Computed values

DFT (r2SCAN) run on Mg4AgZn (No. 97), (310) slab finished: E_vac − EF = 3.9 eV
hybrid DFT (HSE06) run on TiSn3O8 (No. 71), Al substituting for Ti (AlTi) (remark: further charges may be stable) finished: free-to-bound emission linewidth at room temperature (electron capture in charge state 0) = 0.70 eV
GAM run on InGaSSe (No. 12), P substituting for S (PS), sublattice concentration 1/6 (remark: doubtful) finished: net spin magnetisation per cell = 0.332 μ_B, highest spin magnetic moment among all atomic sites = 0.093 μ_B
DFT (r2SCAN) run on NaZnPO4 (P21/c), self-trapped electron (remark: no self-trapped carrier was found) finished: self-trapping energy EST = 0.00 eV
r2SCAN+rVV10 run on CoFeS2 (No. 39) finished: mean Co Bader volume = 11.9 Å^3, mean Fe Bader volume = 11.1 Å^3, mean S Bader volume = 23.8 Å^3
MS2 run on ScZrRh2 (No. 225) finished: theoretical band gap = 0.0 eV
r2SCAN + SOC run on vanadium nitride (VN) (No. 109) (remark: The undoped crystal's own electrons and holes change the coefficient by 10 μV/K or more up to 10¹⁹ per cm³ at 300 K, up to 10²⁰ at 600 K and up to 10²⁰ at 900 K, and the second set's often at heavier doping and lower temperature too. Those values hang on the gap, and on giving electrons and holes the same relaxation time. r2SCAN usually makes a gap too narrow. HSE06 gives these bands a gap of 0.34 eV) finished: intrinsic Seebeck coefficient at room temperature = 91 uV/K, intrinsic Seebeck coefficient at 600 K = 45 uV/K, intrinsic Seebeck coefficient at 900 K = 34 uV/K
DFT-PBEsol run on WMoCo2 (No. 65) finished: average DOS within approximately ±0.2 eV of the Fermi level = 0.639 states/eV per atom, Hill-averaged shear modulus GH = 136.2 GPa, aggregate Young's modulus Y (VRH) = 354.1 GPa, directionally averaged bare plasma frequency = 6.462 eV, ⟨ρλ⟩ (orientational average) = 7.485 10⁻¹⁶ Ω m², ν (Hill average) = 0.300
DFT (r2SCAN) run on Zn2Ge2AsP3 (No. 5), at T = 300 K finished: lattice thermal conductivity (kL) = 28 W/m-K, phonon thermal conductivity of the isotopically pure crystal = 29 W/m-K, lattice thermal conductivity of a polycrystal with 100 nm grains = 8.5 W/m-K, lattice thermal diffusivity (D_lat) = 16 mm²/s, volumetric specific heat at constant volume = 1.80 MJ/(m³ K), mode-heat-capacity-weighted average anharmonic linewidth as a percentage of frequency = 0.70
B3LYP run on Mg4BiSbN6 (No. 8) finished: theoretical band gap = 2.4 eV
DFT (r2SCAN) run on Sr2Pd4Zn3Al (No. 115) finished: mean Sr Bader volume = 18.5 Å^3, mean Pd Bader volume = 25.0 Å^3, mean Zn Bader volume = 16.1 Å^3, mean Al Bader volume = 11.1 Å^3
r2SCAN+rVV10 run on TaHPo2 (No. 160) finished: density of states effective mass for electrons = 1.6 mₑ, NC (300 K) = 4.9e+19 cm⁻³, energy difference between the first and second conduction bands = 0.99 eV, effective mass of holes = 0.70 mₑ, valence-band density-of-states effective mass = 3.3 mₑ, valence-band effective DOS at room temperature = 1.5e+20 cm⁻³
DFT (r2SCAN) run on interface between NiB and Ge(111) finished: specific interface energy γi = 0.85 J/m^2
LAK run on åkermanite (dicalcium magnesium disilicate) finished: rigidity modulus μ of the isotropic aggregate = 42.8 GPa, polycrystalline elastic modulus E = 112 GPa, polycrystalline Poisson's ratio ν = 0.314, c11 = 166 GPa, c12 = 90.5 GPa, c13 = 56.3 GPa [expt.: C11 175 GPa (295 K, piezoelectric resonance), C13 66 GPa (295 K, piezoelectric resonance)]
DFT (LDA) run on Hf4CN (I41md), (100) surface, 11.3 Å film finished: E_vac − EF = 3.2 eV
r2SCAN + SOC run on Ag2ZnSnTe3S (Cm) (remark: The undoped crystal's own electrons and holes change the coefficient by 10 μV/K or more up to 10¹⁹ per cm³ at 300 K, up to 10²⁰ at 600 K and up to 10²⁰ at 900 K, and the second set's often at heavier doping and lower temperature too. Those values, of which some even have their sign reversed, hang on the gap, and on giving electrons and holes the same relaxation time. r2SCAN usually makes a gap too narrow. HSE06 gives these bands a gap of 0.39 eV) finished: intrinsic Seebeck coefficient at room temperature = -35 uV/K, intrinsic Seebeck coefficient at 600 K = -37 uV/K, intrinsic Seebeck coefficient at 900 K = -32 uV/K
r2SCAN with HSE06 band edges run on BeSiAsP (No. 24), Al substituting for Be (AlBe) finished: (0/+) charge transition level above the VBM = 1.48 eV, (0/+) charge transition level below the CBM = 0.05 eV
DFT-PBEsol run on Mn3NP (No. 63) finished: magnetic moment = 1.1 μ_B/atom
DFT (r2SCAN) run on LaMgAg2Al2 (No. 164) finished: first-neighbor distance r(Ag–Al) = 2.61 Å, first-neighbor distance r(Mg–Ag) = 2.93 Å, first-neighbor distance r(La–Al) = 3.37 Å
DFT (r2SCAN) run on ZrTiGe2Sb2 (No. 99) finished: D(EF) = 0.37 per eV per atom
DFT-PBEsol run on Rb3LuSc2Po6 (No. 12) (remark: doubtful: it relaxed to a cell whose proportions differ from the given one's by over 8%) finished: bulk modulus K = 28 GPa
HISS run on zinc-blende indium bismuthide finished: theoretical band gap = 0.0 eV
r2SCAN+rVV10 run on RuGa2(001) covered by CdAs2(100) finished: work of separation per unit area = 1.52 J/m^2, shortest distance across the interface = 2.41 Å, interfacial dipole = -0.55 eV
hybrid DFT (HSE06) run on BaAu2SnSe4 (No. 23) finished: theoretical band gap = 1.4 eV
r2SCAN with HSE06 band edges run on interface between Ta2Ni and GaAs(100) (remark: this method failed its lab check) finished: Ec − EF at the interface = 0.65 eV, EF − Ev at the interface = 0.57 eV
DFT (r2SCAN) run on Zr2Ga3Al3 (No. 47) finished: wavelength of the reflectance dip = 530 nm, reflectance at the dip = 47 %
DFT (r2SCAN) run on BaInOsO6 (P312) finished: electric field gradient (EFG) Vzz at barium nuclei = 0.98 ×10²¹ V/m², asymmetry parameter η of the Ba EFG tensor = 0.01, Ba quadrupolar coupling magnitude = 5.60 MHz, highest Ba NQR frequency = 2.80 MHz, electric field gradient (EFG) Vzz at indium nuclei = 4.62 ×10²¹ V/m², asymmetry parameter η of the In EFG tensor = 0.14
DFT (r2SCAN) run on HoGa2 (P6/mmm) finished: unscreened Drude ħω_p = 4.96 eV, lowest unscreened intraband plasma energy over electric-field directions = 4.36 eV, lowest plasmon energy = 14.32 eV, fraction of incident sunlight absorbed by an opaque specimen = 50 %, daylight transmittance of a 10 nm film = 27 %, spectral extent of optical hyperbolicity = 0.00 eV
DFT-PBEsol run on MgIrP (Pnma) finished: average DOS within approximately ±0.4 eV of the Fermi level = 0.324 states/eV per atom
DFT (r2SCAN) run on La6FeNi2 (No. 14) finished: La 5d electron count per atom (filled states) = 2.3, DOS-weighted average of E − EF over occupied La 5d states = -1.48 eV, La 4f electron count per atom (filled states) = 0.2, DOS-weighted average of E − EF over occupied La 4f states = -1.28 eV, Fe 3d electron count per atom (filled states) = 7.0, DOS-weighted average of E − EF over occupied Fe 3d states = -1.42 eV
r2SCAN+rVV10 run on NaCaRuCl6 (P-31c) finished: Ru 4d electron count per atom (filled states) = 6.5, occupied Ru 4d band center relative to the valence band maximum = -2.29 eV, Cl 3p electron count per atom (filled states) = 5.5, occupied Cl 3p band center relative to the valence band maximum = -3.21 eV
DFT (r2SCAN) run on Pd3RhTe6 (No. 146) finished: mean Pd Bader volume = 18.6 Å^3, mean Rh Bader volume = 18.2 Å^3, mean Te Bader volume = 28.5 Å^3